Calculated properties

## AlAsO4 in Cmmm
r2SCAN meta-GGA results
lowest q = 0 optical phonon frequency ν_opt (minus sign if imaginary): 182.7 cm⁻¹
mean linear thermal expansivity at 300 K: 5.288 ppm/°C
Grüneisen coefficient at a temperature of 300 K: 1.244
heat capacity Cp at 300 K: 95.94 J/(mol K)
standard entropy at 298.15 K: 68.22 J/(mol K)

## AlPS2Se2 in P1
PET-OMAD-S (machine-learned potential) results
lowest q = 0 optical phonon frequency ν_opt (minus sign if imaginary): 68.48 cm⁻¹
mean linear thermal expansivity at 300 K: 16.48 ppm/°C
Grüneisen coefficient at a temperature of 300 K: 0.695
heat capacity Cp at 300 K: 131.70 J/(mol K)
standard entropy at 298.15 K: 180.54 J/(mol K)

## lanthanum nickel antimonide LaNiSb in F-43m
PET-OMAD-S (machine-learned potential) results
lowest q = 0 optical phonon frequency ν_opt (minus sign if imaginary): 117.3 cm⁻¹
mean linear thermal expansivity at 300 K: 14.05 ppm/°C
Grüneisen coefficient at a temperature of 300 K: 1.996
heat capacity Cp at 300 K: 74.73 J/(mol K)
standard entropy at 298.15 K: 125.70 J/(mol K)

## PdSi in P4/nmm
GGA-PBEsol results
lowest q = 0 optical phonon frequency ν_opt (minus sign if imaginary): 135.9 cm⁻¹
mean linear thermal expansivity at 300 K: 10.70 ppm/°C
basal-plane linear expansion coefficient α⊥ at 300 K: 9.932 ppm/°C
linear thermal expansion coefficient parallel to the c axis at 300 K: 12.22 ppm/°C
Grüneisen coefficient at a temperature of 300 K: 2.036
heat capacity Cp at 300 K: 46.70 J/(mol K)
expt.: PdSi (Pnma): linear thermal expansion coefficient = 16 10⁻⁶/K

## beryllium mercury sulfide BeHgS2 in R3m
GGA-PBEsol results
lowest q = 0 optical phonon frequency ν_opt (minus sign if imaginary): 56.94 cm⁻¹
mean linear thermal expansivity at 300 K: 6.452 ppm/°C
basal-plane linear expansion coefficient α⊥ at 300 K: 9.787 ppm/°C
linear thermal expansion coefficient parallel to the c axis at 300 K: -0.217 ppm/°C
Grüneisen coefficient at a temperature of 300 K: 0.700
heat capacity Cp at 300 K: 86.48 J/(mol K)

## zirconium nitride Zr3N4 in C2/m
PET-OMAD-S (machine-learned potential) results
lowest q = 0 optical phonon frequency ν_opt (minus sign if imaginary): 121.2 cm⁻¹
mean linear thermal expansivity at 300 K: 6.455 ppm/°C
Grüneisen coefficient at a temperature of 300 K: 1.541
heat capacity Cp at 300 K: 132.65 J/(mol K)
standard entropy at 298.15 K: 125.44 J/(mol K)

## Ga2SbBi in P-4m2
GGA-PBEsol results
lowest q = 0 optical phonon frequency ν_opt (minus sign if imaginary): 39.45 cm⁻¹
mean linear thermal expansivity at 300 K: 6.517 ppm/°C
Grüneisen coefficient at a temperature of 300 K: 0.687
heat capacity Cp at 300 K: 96.32 J/(mol K)
standard entropy at 298.15 K: 168.36 J/(mol K)

## ZrRu2Sn intermetallic in Fm-3m
r2SCAN meta-GGA results
lowest q = 0 optical phonon frequency ν_opt (minus sign if imaginary): 186.7 cm⁻¹
mean linear thermal expansivity at 300 K: 6.777 ppm/°C
Grüneisen coefficient at a temperature of 300 K: 1.823
heat capacity Cp at 300 K: 94.88 J/(mol K)
standard entropy at 298.15 K: 122.40 J/(mol K)

## Sc4InN5 in I4/m
r2SCAN meta-GGA results
lowest q = 0 optical phonon frequency ν_opt (minus sign if imaginary): 170.7 cm⁻¹
mean linear thermal expansivity at 300 K: 7.967 ppm/°C
basal-plane linear expansion coefficient α⊥ at 300 K: 7.941 ppm/°C
linear thermal expansion coefficient parallel to the c axis at 300 K: 8.018 ppm/°C
Grüneisen coefficient at a temperature of 300 K: 1.803
heat capacity Cp at 300 K: 195.2 J/(mol K)

## InNiSn intermetallic in F-43m
GGA-PBEsol results
lowest q = 0 optical phonon frequency ν_opt (minus sign if imaginary): 141.5 cm⁻¹
mean linear thermal expansivity at 300 K: 14.59 ppm/°C
Grüneisen coefficient at a temperature of 300 K: 1.960
heat capacity Cp at 300 K: 74.73 J/(mol K)
standard entropy at 298.15 K: 114.87 J/(mol K)

## magnesium lead tin telluride MgPbSn2Te4 in P2/m
PET-OMAD-S (machine-learned potential) results
lowest q = 0 optical phonon frequency ν_opt (minus sign if imaginary): 29.75 cm⁻¹
mean linear thermal expansivity at 300 K: 18.73 ppm/°C
Grüneisen coefficient at a temperature of 300 K: 1.769
heat capacity Cp at 300 K: 202.08 J/(mol K)
standard entropy at 298.15 K: 392.56 J/(mol K)

## TiMo intermetallic in Cmmm
GGA-PBEsol results
lowest q = 0 optical phonon frequency ν_opt (minus sign if imaginary): 175.7 cm⁻¹
mean linear thermal expansivity at 300 K: 7.800 ppm/°C
Grüneisen coefficient at a temperature of 300 K: 1.714
heat capacity Cp at 300 K: 48.60 J/(mol K)
standard entropy at 298.15 K: 60.64 J/(mol K)

## gallium telluride Ga2Te5 in I4/m
PET-OMAD-S (machine-learned potential) results
lowest q = 0 optical phonon frequency ν_opt (minus sign if imaginary): 70.23 cm⁻¹
mean linear thermal expansivity at 300 K: 14.43 ppm/°C
basal-plane linear expansion coefficient α⊥ at 300 K: 23.29 ppm/°C
linear thermal expansion coefficient parallel to the c axis at 300 K: -3.293 ppm/°C
Grüneisen coefficient at a temperature of 300 K: 0.726
heat capacity Cp at 300 K: 170.87 J/(mol K)

## RhPt2 intermetallic in P-3m1
r2SCAN meta-GGA results
lowest q = 0 optical phonon frequency ν_opt (minus sign if imaginary): 75.38 cm⁻¹
mean linear thermal expansivity at 300 K: 8.914 ppm/°C
basal-plane linear expansion coefficient α⊥ at 300 K: 8.207 ppm/°C
linear thermal expansion coefficient parallel to the c axis at 300 K: 10.33 ppm/°C
Grüneisen coefficient at a temperature of 300 K: 2.614
heat capacity Cp at 300 K: 77.13 J/(mol K)

## δ′-NbN in P6_3/mmc
GGA-PBEsol results
lowest q = 0 optical phonon frequency ν_opt (minus sign if imaginary): 176.6 cm⁻¹
mean linear thermal expansivity at 300 K: 4.720 ppm/°C
basal-plane linear expansion coefficient α⊥ at 300 K: 6.176 ppm/°C
linear thermal expansion coefficient parallel to the c axis at 300 K: 1.809 ppm/°C
Grüneisen coefficient at a temperature of 300 K: 1.651
heat capacity Cp at 300 K: 37.18 J/(mol K)
expt.: NbN (cubic, Fm-3m): heat capacity = 45 J/(mol K); NbN (fcc, Fm-3m): linear thermal expansion coefficient = 10.1 10⁻⁶/K; NbN (phase not stated): linear thermal expansion coefficient = 10.1 10⁻⁶/K (293 to 543 K)

## LaTeF in P-6m2
r2SCAN meta-GGA results
lowest q = 0 optical phonon frequency ν_opt (minus sign if imaginary): 112.5 cm⁻¹
mean linear thermal expansivity at 300 K: 12.99 ppm/°C
basal-plane linear expansion coefficient α⊥ at 300 K: 14.08 ppm/°C
linear thermal expansion coefficient parallel to the c axis at 300 K: 10.83 ppm/°C
Grüneisen coefficient at a temperature of 300 K: 1.768
heat capacity Cp at 300 K: 72.45 J/(mol K)

## hcp Ba
PET-OMAD-S (machine-learned potential) results
lowest q = 0 optical phonon frequency ν_opt (minus sign if imaginary): 26.25 cm⁻¹
mean linear thermal expansivity at 300 K: 22.33 ppm/°C
basal-plane linear expansion coefficient α⊥ at 300 K: 24.00 ppm/°C
linear thermal expansion coefficient parallel to the c axis at 300 K: 18.99 ppm/°C
Grüneisen coefficient at a temperature of 300 K: 0.627
heat capacity Cp at 300 K: 25.14 J/(mol K)
expt.: heat capacity = 26.4 J/(mol K) (II, 298 K); Ba (Im-3m): linear thermal expansion coefficient = 18 10⁻⁶/K (273 to 373 K), linear thermal expansion coefficient = 20.6 10⁻⁶/K (298 K, CRC Handbook value); Ba (bcc, Im-3m): linear thermal expansion coefficient = 19 10⁻⁶/K (293 K), Grüneisen parameter = 0.9

## zirconium iridium silicide ZrIrSi in Pnma
GGA-PBEsol results
lowest q = 0 optical phonon frequency ν_opt (minus sign if imaginary): 100.6 cm⁻¹
mean linear thermal expansivity at 300 K: 6.850 ppm/°C
Grüneisen coefficient at a temperature of 300 K: 1.873
heat capacity Cp at 300 K: 69.24 J/(mol K)
standard entropy at 298.15 K: 87.03 J/(mol K)

## SrPd5 intermetallic in P6/mmm
PET-OMAD-S (machine-learned potential) results
lowest q = 0 optical phonon frequency ν_opt (minus sign if imaginary): 66.05 cm⁻¹
mean linear thermal expansivity at 300 K: 11.73 ppm/°C
Grüneisen coefficient at a temperature of 300 K: 1.985
heat capacity Cp at 300 K: 146.70 J/(mol K)
standard entropy at 298.15 K: 230.58 J/(mol K)

## TiNbAl2 in P4/mmm
r2SCAN meta-GGA results
lowest q = 0 optical phonon frequency ν_opt (minus sign if imaginary): 244.8 cm⁻¹
mean linear thermal expansivity at 300 K: 7.822 ppm/°C
Grüneisen coefficient at a temperature of 300 K: 1.414
heat capacity Cp at 300 K: 91.24 J/(mol K)
standard entropy at 298.15 K: 98.96 J/(mol K)

## scandium yttrium nitride ScYN2 in Pmmm
GGA-PBEsol results
lowest q = 0 optical phonon frequency ν_opt (minus sign if imaginary): 124.3 cm⁻¹
mean linear thermal expansivity at 300 K: 9.335 ppm/°C
Grüneisen coefficient at a temperature of 300 K: 2.019
heat capacity Cp at 300 K: 81.60 J/(mol K)
standard entropy at 298.15 K: 76.28 J/(mol K)

## indium aluminum nitride InAl5N6 in P31m
PET-OMAD-S (machine-learned potential) results
lowest q = 0 optical phonon frequency ν_opt (minus sign if imaginary): 166.2 cm⁻¹
mean linear thermal expansivity at 300 K: 3.288 ppm/°C
Grüneisen coefficient at a temperature of 300 K: 0.760
heat capacity Cp at 300 K: 194.8 J/(mol K)
standard entropy at 298.15 K: 148.6 J/(mol K)

## GaAsO4 in Cmmm
r2SCAN meta-GGA results
lowest q = 0 optical phonon frequency ν_opt (minus sign if imaginary): 142.0 cm⁻¹
mean linear thermal expansivity at 300 K: 6.748 ppm/°C
Grüneisen coefficient at a temperature of 300 K: 1.407
heat capacity Cp at 300 K: 103.92 J/(mol K)
standard entropy at 298.15 K: 87.06 J/(mol K)
expt.: GaAsO4 (P3121): heat capacity = 118.26 J/(mol K) (298 K)

## half-Heusler SnCoNb
r2SCAN meta-GGA results
lowest q = 0 optical phonon frequency ν_opt (minus sign if imaginary): 210.5 cm⁻¹
mean linear thermal expansivity at 300 K: 6.961 ppm/°C
Grüneisen coefficient at a temperature of 300 K: 1.609
heat capacity Cp at 300 K: 69.81 J/(mol K)
standard entropy at 298.15 K: 87.00 J/(mol K)

## stannite-type HgCu2SiTe4
PET-OMAD-S (machine-learned potential) results
lowest q = 0 optical phonon frequency ν_opt (minus sign if imaginary): 31.27 cm⁻¹
mean linear thermal expansivity at 300 K: 7.093 ppm/°C
Grüneisen coefficient at a temperature of 300 K: 0.796
heat capacity Cp at 300 K: 191.36 J/(mol K)
standard entropy at 298.15 K: 342.88 J/(mol K)

## ScInN2 in Pmmm
r2SCAN meta-GGA results
lowest q = 0 optical phonon frequency ν_opt (minus sign if imaginary): 104.2 cm⁻¹
mean linear thermal expansivity at 300 K: 8.803 ppm/°C
Grüneisen coefficient at a temperature of 300 K: 1.914
heat capacity Cp at 300 K: 81.08 J/(mol K)
standard entropy at 298.15 K: 79.40 J/(mol K)

## TaNi2Al intermetallic in Fm-3m
GGA-PBEsol results
lowest q = 0 optical phonon frequency ν_opt (minus sign if imaginary): 127.5 cm⁻¹
mean linear thermal expansivity at 300 K: 9.932 ppm/°C
Grüneisen coefficient at a temperature of 300 K: 2.064
heat capacity Cp at 300 K: 96.32 J/(mol K)
standard entropy at 298.15 K: 135.96 J/(mol K)

## TiRuSi in Pnma
GGA-PBEsol results
lowest q = 0 optical phonon frequency ν_opt (minus sign if imaginary): 75.25 cm⁻¹
mean linear thermal expansivity at 300 K: 6.870 ppm/°C
Grüneisen coefficient at a temperature of 300 K: 1.593
heat capacity Cp at 300 K: 67.56 J/(mol K)
standard entropy at 298.15 K: 77.61 J/(mol K)

## NbPd intermetallic in P4/mmm
GGA-PBEsol results
lowest q = 0 optical phonon frequency ν_opt (minus sign if imaginary): 146.3 cm⁻¹
mean linear thermal expansivity at 300 K: 8.368 ppm/°C
Grüneisen coefficient at a temperature of 300 K: 2.131
heat capacity Cp at 300 K: 49.20 J/(mol K)
standard entropy at 298.15 K: 67.66 J/(mol K)

## wurtzite InP in P6_3mc
PET-OMAD-S (machine-learned potential) results
lowest q = 0 optical phonon frequency ν_opt (minus sign if imaginary): 52.57 cm⁻¹
mean linear thermal expansivity at 300 K: 4.800 ppm/°C
basal-plane linear expansion coefficient α⊥ at 300 K: 3.474 ppm/°C
linear thermal expansion coefficient parallel to the c axis at 300 K: 7.451 ppm/°C
Grüneisen coefficient at a temperature of 300 K: 0.617
heat capacity Cp at 300 K: 45.40 J/(mol K)
expt.: InP (F-43m): linear thermal expansion coefficient = 4.56 10⁻⁶/K (300 K, handbook value), linear thermal expansion coefficient = 4.75 10⁻⁶/K (288 to 923 K), Grüneisen parameter = 0.6 (high-temperature value, thermal expansion); InP (cubic, F-43m): heat capacity = 45.4 J/(mol K) (300 K); InP (sphalerite, F-43m): linear thermal expansion coefficient = 4.6 10⁻⁶/K (300 K)

## MnCo intermetallic in P-6m2
PET-OMAD-S (machine-learned potential) results
lowest q = 0 optical phonon frequency ν_opt (minus sign if imaginary): 226.8 cm⁻¹
mean linear thermal expansivity at 300 K: 8.906 ppm/°C
basal-plane linear expansion coefficient α⊥ at 300 K: 7.212 ppm/°C
linear thermal expansion coefficient parallel to the c axis at 300 K: 12.29 ppm/°C
Grüneisen coefficient at a temperature of 300 K: 2.117
heat capacity Cp at 300 K: 45.18 J/(mol K)

## B19 RhMo
GGA-PBEsol results
lowest q = 0 optical phonon frequency ν_opt (minus sign if imaginary): 79.44 cm⁻¹
mean linear thermal expansivity at 300 K: 6.821 ppm/°C
Grüneisen coefficient at a temperature of 300 K: 2.174
heat capacity Cp at 300 K: 48.44 J/(mol K)
standard entropy at 298.15 K: 60.72 J/(mol K)